With r2SCAN, we obtain for FeB-type YPt a net spin moment of 0.00 μ_B/atom.
Calculations on MoIr5Ga4 in P4/mmm with r2SCAN yield a mean atomic volume of 14.0 Å3/atom.
With r2SCAN and HSE06, we obtain for Ag2CuP4O12 in C2/c a highest polar longitudinal optical phonon frequency of 1310 cm^-1.
Calculations on the (11-20) ordered BaAgAs0.5Sb0.5 surface in #187 (9.4 Å film) with HSE06 yield a calculated band gap of 1.03 eV.
With SCAN+rVV10, we obtain for BaLaNO in R3m an electron effective mass of 0.66 m_0.
Calculations on P21/m Pt6Si5(001) on P-3m1 TiS2(0001) with r2SCAN+rVV10 with HSE06 band edges (remark: this method failed a lab check: a barrier's change between two metals on one substrate) yield an n-type Schottky barrier height of 0.218 eV and a p-type Schottky barrier height of 0.396 eV.
Calculations on LaMgPd in P-62m with r2SCAN yield an incompressibility of 63 GPa.
With r2SCAN+rVV10, we obtain for CrCu5 intermetallic in #65 (on the lattice of CrNi5) a net spin moment of 0.63 μ_B/atom.
Calculations on BaCdOSe in #186 with r2SCAN+rVV10 yield an energy separation between the two highest valence bands of 0.00 eV.
Calculations on BaGe6N8 in Imm2 with r2SCAN yield a Ba-projected mean phonon frequency of 76 cm^-1, a Ge-projected mean phonon frequency of 277 cm^-1 and a N-projected mean phonon frequency of 575 cm^-1.
With r2SCAN, we obtain for TaNb6Al in Pm-3 a mean atomic volume of 17.9 Å3/atom.
Calculations on ordered Sc0.625Al0.375N in #166 with r2SCAN yield an electron effective mass of 0.36 m_0.
Calculations on SrCa2CuF8 (strontium calcium copper fluoride) in #2 with r2SCAN yield a K/G of 2.05, a longitudinal wave velocity of 5.10 km/s, a transverse acoustic velocity of 2.77 km/s, an average acoustic velocity of 3.09 km/s, a characteristic Debye temperature Θ of 383 K and a minimum lattice thermal conductivity of 1.0 W/(m·K).
Calculations on ZrMo2O8 in C2/m (+2.25% shear strain between [100] and [010]) with HSE06+D3(BJ) yield a frequency of the lowest Γ-point optical mode (negative values denote imaginary frequencies) of 56.43 cm^-1.
With r2SCAN, we obtain for Pd6GaTe (palladium gallium telluride) in #123 a ratio of absorption cross-section to particle volume for a small sphere suspended in water at wavelengths of 400 to 700 nm of 13 μm²/μm³ and a ratio of absorption cross-section to particle volume for a small sphere suspended in water at wavelengths of 700 to 1350 nm of 2.9 μm²/μm³.
With r2SCAN, we obtain for MnCuP (manganese copper phosphide) in #62 a largest sphere-integrated spin magnetic moment of 3.81 Bohr magnetons and an energy of the lowest competing magnetic order relative to the lowest altermagnetic order of -65 meV per magnetic atom.
Calculations on Li2IrSb in F-43m with r2SCAN-L yield a mean atomic volume of 15.2 Å3/atom.
With LDA (VWN), we obtain for PbNb2O6 (lead metaniobate) in #12 a calculated direct band gap of 2.904 eV.
Calculations on NiF3 (nickel trifluoride) in #12 with r2SCAN+U+rVV10 yield a net spin moment of 0.00 μ_B/atom.
Calculations on conduction electrons in TaP (tantalum phosphide) in #109 with r2SCAN + spin-orbit coupling (remark: The undoped crystal's own electrons and holes change the coefficient by 10 μV/K or more up to 10²⁰ per cm³ at 300 K, up to 10²⁰ at 600 K and up to 10²¹ at 900 K, and the second set's often at heavier doping and lower temperature too. Those values hang on the overlap, and on giving electrons and holes the same relaxation time. r2SCAN can close a real gap. HSE06 gives these bands no gap) yield a maximum S²σ/τ at 300 K of 30 ×10¹⁰ W/(m K² s), a maximum S²σ/τ at 600 K of 78 ×10¹⁰ W/(m K² s) and a maximum S²σ/τ at 900 K of 100 ×10¹⁰ W/(m K² s).
With r2SCAN, we obtain for ReRh2 in Cmcm (at 7.5 GPa) a mean atomic volume of 13.6 Å3/atom.
Measurements on ZnTe (F-43m) find a band gap of 2.39 eV (2 K). Calculations on ZnTe (zinc telluride) in #136 with G0W0@HSE06 yield a min. E_g^dir (G0W0, HSE06 start) of 2.89 eV and a difference between the lowest direct and fundamental band gaps (E_dir − E_g) from G₀W₀ on top of HSE06 of 0.00 eV.
Calculations on Ba3SrAg4Se6 in Cm (-0.5% biaxial strain in the (100) plane) with r2SCAN yield a frequency of the lowest Γ-point optical mode (negative values denote imaginary frequencies) of 37.01 cm^-1.
With r2SCAN, we obtain for Na3LiRu2O6 in C2/m a DOS effective mass m_d* of the conduction band of 13 m_0, an effective density of states in the conduction band at 300 K of 1.2e+21 cm⁻³, an energy of the next same-spin conduction band above the lowest conduction band of 0.03 eV, a hole mass of 20 m_0, a m*_DOS,h of 19 m_0 and a VB effective density of states at 300 K of 2e+21 cm⁻³.
Calculations on La3Pd4Au2 in C2/m with r2SCAN yield a bulk resistivity times mean free path along the axis where the product is largest of 32.2 ×10⁻¹⁶ Ω m².
Calculations on CaSb4Te7 in #164 with r2SCAN+rVV10 yield a hole eff. mass (ab plane) of 0.17 m_0 and a hole eff. mass (c direction) of 0.57 m_0.
With a dielectric-dependent hybrid + spin-orbit coupling, we obtain for La0.5Y0.5Al0.5Sc0.5O3/AgTa0.5Nb0.5O3 on SrTiO3(001) a ΔE_v (first layer relative to the second layer) of -0.906 eV, a calculated E_g(first layer) of 6.67 eV and a calculated E_g(second layer) of 2.64 eV.
With r2SCAN shifted to the HSE06 gap, we obtain for Li3NpSe4 (lithium neptunium selenide) in #13 a n (λ = 589 nm, E nearly ⊥ ab) of 2.52, an index of refraction for b-polarized light (589 nm) of 2.45 and a n(589 nm) at 5° from the a axis of 2.94.
Calculations on Ca2MgIr3 intermetallic in #194 with r2SCAN yield a T_ord (mean field) of 51 K, a Weiss temperature of 51 K and an energy span of the magnon dispersion of 262 meV.
With r2SCAN, we obtain for the (112) D022-TiGa3 surface a r2SCAN molecular adsorption energy of CH4 of -0.09 eV.
With r2SCAN, we obtain for Y3Ga2 intermetallic in #140 a convex hull distance ΔE_hull of 0.0 meV per atom, a cohesive energy E_c of 4.26 eV atom⁻¹ and a D_calc of 5.35 g/cm^3.
With Boltzmann transport at a constant relaxation time (r2SCAN's bands fitted to HSE06's, with spin-orbit coupling), we obtain for ordered Mg2.5Zn0.5Sb2 in #156 (temperature: 300, bands: hse06, doping: 19) a Seebeck coefficient at 300 K and an electron concentration of 10¹⁹ cm⁻³ in the constant relaxation time approximation of -255 μV K⁻¹, a conductivity mass of electrons (n = 10¹⁹ cm⁻³, T = 300 K) of 0.19 m_0, a Fermi surface complexity factor at an electron concentration of 10¹⁹ cm⁻³ and 300 K of 7.2, a power factor S²σ at optimal electron doping at 300 K for a relaxation time of 10 fs of 13.1 μW/(cm K²), a maximum n-type power factor along the best axis at 300 K (τ = 10 fs) of 15.0 μW/(cm K²) and an n-type PF_best/PF_worst at 300 K and the optimal doping for the best axis of 1.6.